Simulation summary

We ran r²SCAN on hexagonal RbHgCO3F in P-6m2, #187 and found that its volume per atom is 15.4 Å^3/atom.
When Nb3Os (Pm-3n) is measured, the volume is 16.79 Å³/atom (diffraction). We ran r²SCAN on A15 Nb3Os in Pm-3n, #223 and found that its volume per atom is 17.0 Å^3/atom.
We ran r2SCAN+SOC on orthorhombic WMoRu5Rh in Amm2, #38 and found that its volume per atom is 14.0 Å^3/atom.
We ran PET-MAD-S 1.6 (machine-learned potential) on orthorhombic Ba2PtPdPb4 in Amm2, #38 and found that its volume per atom is 29.1 Å^3/atom.
Measurements on KNbO3 (Amm2) find a volume of 12.94 Å³/atom (diffraction). We ran r²SCAN on orthorhombic KNbO3 and found that its volume per atom is 13.0 Å^3/atom.
We ran r²SCAN on monoclinic Mg2CdZn5O8 in Pm, #6 and found that its volume per atom is 12.4 Å^3/atom.
When tetragonal Cd2GeSiAs4 in I-4, #82 is calculated with r2SCAN+rVV10, the volume per atom is 24.3 Å^3/atom.
When a substitutionally disordered alloy of Sn0.5Ti0.5O2 in P42/mnm, #136 is calculated with r²SCAN, the volume per atom is 11.3 Å^3/atom.